We ran HSE on triclinic C6H10Br2HgN2S4 (P-1, no. 2) and found that its calculated smallest valence-to-conduction band separation at the same k-point is 3.99 eV, its calculated Eg (with SOC) is 3.95 eV and its calculated SOC-corrected minimum direct gap is 3.97 eV.

When CdBe2Se3 (Cmc21) is calculated with r2SCAN+rVV10, the calculated smallest valence-to-conduction band separation at the same k-point is 2.96 eV.

When C17H17N3O2S (P21) is calculated with HSE, the calculated smallest valence-to-conduction band separation at the same k-point is 4.51 eV and the calculated Eg (with SOC) is 4.50 eV.

Experimentally, Mg3NSb (Pm-3m) has a smallest direct gap of 1.3 eV (film, 295 K, optical absorption onset). We ran HSE on antiperovskite Mg3NSb and found that its calculated smallest valence-to-conduction band separation at the same k-point is 1.56 eV and its calculated Eg (with SOC) is 1.25 eV.

We ran HSE on hexagonal Ca2IN (P63/mmc, no. 194) and found that its calculated smallest valence-to-conduction band separation at the same k-point is 3.45 eV, its calculated Eg (with SOC) is 3.23 eV and its calculated SOC-corrected minimum direct gap is 3.26 eV.

When monoclinic BiKNiO3 (P21/m, no. 11) is calculated with HSE, the calculated smallest valence-to-conduction band separation at the same k-point is 3.30 eV and the calculated Eg (with SOC) is 2.68 eV.

When CoSF (P2/m) is calculated with r²SCAN, the calculated smallest valence-to-conduction band separation at the same k-point is 0.94 eV.

We ran HSE on monoclinic C2Cl4F2 (P21/c, no. 14) and found that its calculated smallest valence-to-conduction band separation at the same k-point is 6.78 eV.